DFT results

When CuIn8Ni2Pd [P422] is calculated with HSE12+SOC, the cell volume per atom is 19.3 Å³/atom. We ran r2SCAN+rVV10 on Cu4ErGe4Y3 [P3m1] (no spin) and found that its cell volume per atom is 18.6 Å³/atom. We ran DFT (r2SCAN) on AlMn4Nb3 [P4/mmm] and found that its cell volume per atom is 14.7 Å³/atom. As measured, NaNbO3 (Pm-3m) at ambient pressure has a volume of 12.24 Å³/atom (diffraction). When cubic NaNbO3 (at 4 GPa) is calculated with PET-OMat-S+D3(BJ) (machine-learned potential), the cell volume per atom is 12.4 Å³/atom. We ran SevenNet-0 (machine-learned potential) on In2Se2Te2Zn [C2] and found that its cell volume per atom is 31.9 Å³/atom. As measured, C16H13N3O3 (R3) has a volume of 10.04 Å³/atom (125 K, diffraction). We ran r2SCAN+rVV10 on C16H13N3O3 [R3] and found that its cell volume per atom is 9.7 Å³/atom. We ran DFT (r2SCAN) on AuO [I41/a] and found that its cell volume per atom is 14.3 Å³/atom. When LaY2Sb3 [Immm] is calculated with r2SCAN+rVV10, the cell volume per atom is 31.3 Å³/atom. When LiSr2AgO4 [P4/mmm] is calculated with HSE03+SOC, the cell volume per atom is 13.8 Å³/atom. We ran PET-OMat-S (machine-learned potential) on Se7Si5 [C2/m] (remark: doubtful: it relaxed to a cell whose proportions differ from the given one's by over 8%) and found that its cell volume per atom is 23.5 Å³/atom. When Ti3NbP5 [P21/m] is calculated with r2SCAN+rVV10, the cell volume per atom is 15.6 Å³/atom. When LaRu2SnP [P4/nmm] is calculated with DFT (r2SCAN), the cell volume per atom is 18.8 Å³/atom. When Ga2Pd4Y [P42/mnm] is calculated with DFT (r2SCAN), the cell volume per atom is 17.0 Å³/atom. When CCoHf [P-62m] is calculated with DFT (r2SCAN), the cell volume per atom is 11.1 Å³/atom. We ran MACE-MPA-0 (machine-learned potential) on AuF6V [R-3] (+1% uniaxial strain along [0001]) and found that its cell volume per atom is 16.5 Å³/atom. When Br3H4NSn [R3] is calculated with hybrid DFT (HSE06), the cell volume per atom is 23.4 Å³/atom. We ran DFT (r2SCAN) on Mg2Co2P [P4/mbm] and found that its cell volume per atom is 13.9 Å³/atom. When Ba3CaO8Ti2 [P-3m1] is calculated with DFT (r2SCAN), the cell volume per atom is 16.7 Å³/atom. We ran r2SCAN+U on As4CaCu6K2O18 [C2] and found that its cell volume per atom is 13.6 Å³/atom. When Al3As3InSb [P3m1] (-1.5% biaxial strain in the (10-10) plane) is calculated with DFT (r2SCAN), the cell volume per atom is 25.3 Å³/atom. When AlIn5N3P3 [P3m1] is calculated with MS-B86bl, the cell volume per atom is 19.8 Å³/atom. We ran HISS on B20 AlPt and found that its cell volume per atom is 14.3 Å³/atom. When In3IrRhTi3 [P-6] is calculated with DFT (r2SCAN), the cell volume per atom is 17.6 Å³/atom. In the lab, O11SrTa4 (P6322) at ambient pressure shows a volume of 13.05 Å³/atom (295 K, diffraction). We ran hybrid DFT (HSE06) on O11SrTa4 [P6322] (at 12 GPa) and found that its cell volume per atom is 12.3 Å³/atom. When Pd11V [Cmmm] is calculated with DFT (r2SCAN), the cell volume per atom is 14.7 Å³/atom. We ran optB86b-vdW on Al3AsSb2 [P3m1] (at 2 GPa) and found that its cell volume per atom is 26.7 Å³/atom. When ordered Zr0.75Ti0.25As [P3m1] is calculated with DFT (r2SCAN), the cell volume per atom is 19.7 Å³/atom. We ran DFT (r2SCAN) on Ag3AlGa2Se6 [I-4] and found that its cell volume per atom is 24.8 Å³/atom. We ran HISS on Cu2MgSeSiTe3 [Cm] (+0.75% biaxial strain in the (001) plane) and found that its cell volume per atom is 26.4 Å³/atom. When Ge2Pb2Si [Cm] (-2% uniaxial strain along [100]) is calculated with DFT-PBEsol, the cell volume per atom is 28.1 Å³/atom. We ran DFT (r2SCAN) on In2Ir3La5 [I213] and found that its cell volume per atom is 26.6 Å³/atom. In experiments on Mo3Si (Pm-3n), the volume is 14.61 Å³/atom (diffraction). We ran DFT (r2SCAN) on A15 Mo3Si [Pm-3n] and found that its cell volume per atom is 14.6 Å³/atom.